La3NbO7 (space group Cmcm, no. 63) by HSE06 hybrid DFT => optical dielectric constant 4.36, refractive index 2.09, birefringence Δn 0.021, sub-bandgap reflectance 0.124, electronic polarizability 20.8 Å³ per formula unit
ZnNi2TeO6 (space group Pnnm, no. 58) by HSE06 hybrid DFT => optical dielectric constant 4.07, refractive index 2.02, birefringence Δn 0.074, sub-bandgap reflectance 0.114, electronic polarizability 13.2 Å³ per formula unit
BaCdSbF (space group P4/nmm, no. 129) by r2SCAN and r2SCAN+rVV10 => optical dielectric constant 8.01, ionic contribution to the dielectric constant 9.38, refractive index 2.83, birefringence Δn 0.690, sub-bandgap reflectance 0.228, electronic polarizability 17.1 Å³ per formula unit
SrBiTeO6 (space group P-31c) by HSE06 hybrid DFT => optical dielectric constant 3.94, refractive index 1.98, birefringence Δn 0.374, sub-bandgap reflectance 0.109, electronic polarizability 16.6 Å³ per formula unit
DyAg(C2O4)(SO4)·H2O (space group C2/m, no. 12) by r2SCAN and r2SCAN+rVV10 (remark: has imaginary modes) => optical dielectric constant 2.86, refractive index 1.69, birefringence Δn 0.075, sub-bandgap reflectance 0.066, electronic polarizability 17.1 Å³ per formula unit, highest longitudinal-optic (LO) polar mode frequency 3751 1/cm
Mg2Nb2O7 (space group P-1, no. 2) by HSE06 hybrid DFT => optical dielectric constant 3.57, refractive index 1.89, birefringence Δn 0.112, sub-bandgap reflectance 0.095, electronic polarizability 15.4 Å³ per formula unit
Rb2CuVS4 (space group Fddd) by HSE06 hybrid DFT => optical dielectric constant 4.29, refractive index 2.07, birefringence Δn 0.413, sub-bandgap reflectance 0.122, electronic polarizability 25.9 Å³ per formula unit
SnSe2 (space group R-3m, no. 166) by r2SCAN and r2SCAN+rVV10 => optical dielectric constant 8.19, ionic contribution to the dielectric constant 6.89, refractive index 2.86, birefringence Δn 0.620, sub-bandgap reflectance 0.233, electronic polarizability 13.5 Å³ per formula unit; vs observed: SnSe2 (CdI2 type, P-3m1): size of the birefringence = 0.38 (single crystal, at 1000 nm); SnSe2 (P-3m1): electronic permittivity = 9.4 (along c), refractive index = 2.88 (at 589 nm, least principal value)